First-principles data

Task: estimate the r2SCAN+U result for Cu2NbO24P6V3 (space group P1).
Answer: hole mass (at 15° from the normal to the ac plane) 21 m_e

Task: estimate the r2SCAN meta-GGA result for Tl2PbRh2O6 (space group C2/m).
Answer: hole mass (along b) 1.2 m_e, hole mass (at 18° from [10−1]) 2.7 m_e and hole mass (at 8° from [101]) 3.5 m_e

Task: estimate the r2SCAN meta-GGA result for FH2RbSr (space group P4/mmm).
Answer: hole mass (in the ab plane) 1.0 m_e and hole mass (along c) 4.6 m_e

Task: estimate the r2SCAN+rVV10 result for Bi2Te3 (dibismuth tritelluride) (space group P-3m1).
Answer: hole mass (in the ab plane) 0.34 m_e and hole mass (along c) 0.60 m_e
Measurements on Bi2Te3 (R-3m) find a hole mass of 0.21 m_e (300 K). Measurements on Bi2Te3 (rhombohedral, quintuple-layer structure, R-3m) find a hole mass of 0.08 m_e (in the basal plane, cyclotron resonance).

Q: What does r2SCAN+rVV10 give for C14H10N2O2 (space group P-1)?
A: The hole mass (along a) is 1.6 m_e.

Task: estimate the r2SCAN+rVV10 result for AlS3Te (space group P21/c).
Answer: hole mass (along [101]) 0.098 m_e, hole mass (along [10−1]) 5.5 m_e and hole mass (along b) 6.4 m_e

Task: estimate the r2SCAN+U+rVV10 result for PbMn2Br6 (space group C2/m).
Answer: hole mass (at 2° from c) 0.66 m_e, hole mass (along b) 2.6 m_e and hole mass (at 2° from the normal to the bc plane) 9.6 m_e

Task: estimate the r2SCAN meta-GGA result for BiCuF6 (space group R-3).
Answer: hole mass (in the ab plane) 0.93 m_e and hole mass (along c) 1.3 m_e

Task: estimate the r2SCAN+rVV10 result for VO2F (space group Pnma).
Answer: hole mass (along c) 1.2 m_e and hole mass (along b) 3.5 m_e

Task: estimate the r2SCAN+rVV10 result for Dy3Rb4ScSe8 (space group R-3m).
Answer: hole mass (in the ab plane) 0.48 m_e and hole mass (along c) 3.5 m_e

Task: estimate the r2SCAN+rVV10 result for Sr2YAgSe4 (space group P2/m).
Answer: hole mass (along b) 0.30 m_e, hole mass (along [101]) 0.67 m_e and hole mass (at 2° from [10−1]) 4.1 m_e

Task: estimate the r2SCAN+U result for O12P4V (space group C2/c).
Answer: hole mass (at 6° from c) 33 m_e

Task: estimate the r2SCAN+rVV10 result for Cl6IrLiRb (space group P312).
Answer: hole mass (in the ab plane) 4.6 m_e and hole mass (along c) 5.8 m_e

Task: estimate the r2SCAN meta-GGA result for As2CaZn2 (space group P-3m1).
Answer: hole mass (in the ab plane) 0.28 m_e and hole mass (along c) 0.59 m_e

Task: estimate the r2SCAN meta-GGA result for AgCuO4P (space group P21/c).
Answer: hole mass (along c) 9.4 m_e and hole mass (along b) 14 m_e

Task: estimate the r2SCAN+rVV10 result for CsNa2LiCl4 (space group Cmcm).
Answer: hole mass (along c) 1.8 m_e, hole mass (along b) 4.6 m_e and hole mass (along a) 6.2 m_e

Q: What does r2SCAN+U give for LaO6Ti2Y (space group Pmc21)?
A: The hole mass (along c) is 11 m_e and the hole mass (along b) is 13 m_e.

Task: estimate the r2SCAN+rVV10 result for Br4GaIn (space group P2/c).
Answer: hole mass (at 20° from the normal to the bc plane) 1.4 m_e, hole mass (along b) 2.3 m_e and hole mass (at 20° from c) 3.9 m_e

Q: What does r2SCAN+U give for Mg7Mn5O12 (space group P3m1)?
A: The hole mass (in the ab plane) is 4.8 m_e.

Task: estimate the r2SCAN+rVV10 result for K2LiLuSb2 (space group Ibam).
Answer: hole mass (along c) 0.56 m_e, hole mass (along a) 0.57 m_e and hole mass (along b) 7.8 m_e

Q: What does r2SCAN+rVV10 give for N2O3 (space group P212121)?
A: The hole mass (along a) is 3.9 m_e, the hole mass (along b) is 4.3 m_e and the hole mass (along c) is 20 m_e.

Q: What does r2SCAN+rVV10 give for As2KRbZn2 (space group P-3m1)?
A: The hole mass (in the ab plane) is 0.27 m_e and the hole mass (along c) is 6.8 m_e.

Task: estimate the r2SCAN meta-GGA result for AsGeO6Tl (space group P312).
Answer: hole mass (in the ab plane) 14 m_e and hole mass (along c) 2.5 m_e

Q: What does r2SCAN meta-GGA give for Ca5Co2N6 (space group C2/c)?
A: The hole mass (at 4° from a) is 1.6 m_e, the hole mass (at 4° from the normal to the ab plane) is 3.8 m_e and the hole mass (along b) is 7.8 m_e.

Task: estimate the r2SCAN+rVV10 result for Ba2Bi2SSr2 (space group I4/mmm).
Answer: hole mass (in the ab plane) 1.4 m_e and hole mass (along c) 0.28 m_e

Task: estimate the r2SCAN+rVV10 result for PdC10N2H8I2Cl2 (space group P-1).
Answer: hole mass (at 5° from a) 1.8 m_e, hole mass (at 6° from the normal to the ab plane) 7.3 m_e and hole mass (at 2° from the normal to the ac plane) 32 m_e

Task: estimate the r2SCAN meta-GGA result for K3Mo2NpO10 (space group P-1).
Answer: hole mass (along a) 41 m_e

Task: estimate the r2SCAN meta-GGA result for NZP-type O12P3RbTi2.
Answer: hole mass (in the ab plane) 2.6 m_e and hole mass (along c) 6.0 m_e

Q: What does r2SCAN+U give for Fe2Mo3NaO12 (space group P-1)?
A: The hole mass (at 9° from the normal to the ac plane) is 24 m_e.

Task: estimate the r2SCAN+U result for BiFeO3 (bismuth iron oxide) (space group P4mm).
Answer: hole mass (in the ab plane) 0.64 m_e and hole mass (along c) 7.0 m_e

Q: What does r2SCAN+rVV10 give for Tl2BiP2S7 (space group C2/c)?
A: The hole mass (along c) is 1.3 m_e, the hole mass (along b) is 4.3 m_e and the hole mass (normal to the bc plane) is 26 m_e.

Q: What does r2SCAN+U give for CrFe4Li3O8 (space group C2/m)?
A: The hole mass (at 3° from a) is 1.1 m_e, the hole mass (along b) is 3.5 m_e and the hole mass (at 3° from the normal to the ab plane) is 14 m_e.